DFT results

- Hg2PdZn2 in R-3m: PBEsol+SOC volume 16.5 Å³ per atom
- Ga3SnSr2Zn4 in P-4m2, +2.4% biaxial strain in the (110) plane: PBEsol volume 21.4 Å³ per atom
- NdAuAs2 in Pnma: r2SCAN volume 21.9 Å³ per atom
- Li2MnF5 in C2/c: r2SCAN+U volume 10.5 Å³ per atom; vs observed: volume = 10.62 Å³/atom (diffraction)
- GaNOZn in Pca2_1, -3% uniaxial strain along [100]: PET-OMat-S (machine-learned potential) volume 11.9 Å³ per atom
- Fe2NbTi in Fm-3m: PBEsol volume 13.2 Å³ per atom
- Mo3S3Se2Te in P3m1, +1.6% uniaxial strain along [1-100]: LDA volume 19.1 Å³ per atom
- AlGaO3 in P6_3/mmc: r2SCAN volume 9.5 Å³ per atom
- AuCuGa2O4 in P-6m2: mBEEF (remark: doubtful: the cell isn't fully relaxed) volume 11.5 Å³ per atom
- BPdTa in Cmcm: r2SCAN volume 12.4 Å³ per atom
- AlAsIn3P3 in R3m: SevenNet-0 (machine-learned potential) volume 25.7 Å³ per atom
- Fe2NiP in I-4: r2SCAN volume 11.1 Å³ per atom